DFT results

When Cu2 Ga1 Nd1 O7 Sr2 (#46) is calculated with r²SCAN, the nearest neighbours (Ga–O) is 1.83 Å, the nearest neighbours (Cu–O) is 1.94 Å, the nearest neighbours (Nd–O) is 2.45 Å and the nearest neighbours (Sr–O) is 2.46 Å. We ran r²SCAN on Mn3 Nb2 Zr1 (#123) and found that its shear modulus is 35.9 GPa, its Young's modulus is 95.3 GPa, its Poisson ratio is 0.33, its density is 7.35 g/cm³, its hydrostatic bulk modulus is 91.0 GPa and its universal anisotropy index is 0.14. Experiment gives ZnCr2O4 (Fd-3m) a volume of 10.32 Å³/atom (298 K, diffraction). When spinel ZnCr2O4 is calculated with r2SCAN, at 300 K with vibrations, the volume at 300 K with vibrations by r2SCAN is 10.36 Å³ per atom. When CsRb3Na2I6 (C2/m) is calculated with r2SCAN+rVV10, the energy above hull is 46 meV/atom, the cohesive energy is 2.79 eV/atom, the density is 3.71 g/cm³ and the formation energy with spin-orbit coupling is -1.587 eV/atom. We ran rev-vdW-DF2 on Te (Fmmm) (remark: doubtful) and found that its mean distance to the nearest neighbour is 2.953 Å, its lattice constant a is 4.124 Å, its lattice constant c is 12.15 Å and its mean distance from the Te site to its first shell of neighbours is 2.953 Å. When Ag1 O3 V1 (#148) is calculated with r²SCAN, the electrons per atom (filled shells, Ag 4d) is 9.8, the band centre from the valence band top (filled shells, Ag 4d) is -1.82 eV, the electrons per atom (filled shells, V 3d) is 2.9, the band centre from the valence band top (filled shells, V 3d) is -4.14 eV, the electrons per atom (filled shells, O 2p) is 4.8 and the band centre from the valence band top (filled shells, O 2p) is -3.56 eV. We ran r²SCAN on SrMn4O8 (I4/m) and found that its calculated band gap is 0.00 eV. We ran RPBE on Ge1 Nb1 Ni1 (210) (#62) and found that its adsorption energy of OH by RPBE is -0.90 eV, its adsorption energy of Cl by RPBE is -1.32 eV and its adsorption energy of Cl less that of OH by RPBE is -0.422 eV. We ran PET-OMat-S (machine-learned potential) on Ga2AlAs3 (I-4m2) (-2.4% biaxial strain in the (001) plane) and found that its lowest optical phonon at the zone centre (negative if imaginary) is 69.41 cm⁻¹. We ran r2SCAN with HSE06 band edges on Sr-site vanadium in Au2 Ba1 O8 Sr4 (#139) and found that its zero phonon line (hole capture at charge 0) is 1.79 eV, its relaxation energy (hole capture at charge 0) is 0.69 eV, its mean phonon energy (hole capture at charge 0) is 59 meV, its lower bound on the Huang Rhys factor (hole capture at charge 0) is 11.7 and its emission peak if radiative (hole capture at charge 0) is 1.10 eV. We ran r2SCAN+rVV10 on As1 In1 Rh2 (#14) and found that its volume is 16.8 Å³/atom. When Cu1 Rb1 S3 Zr1 (#63) (NSP calculation) is calculated with r²SCAN, the volume is 22.8 Å³/atom.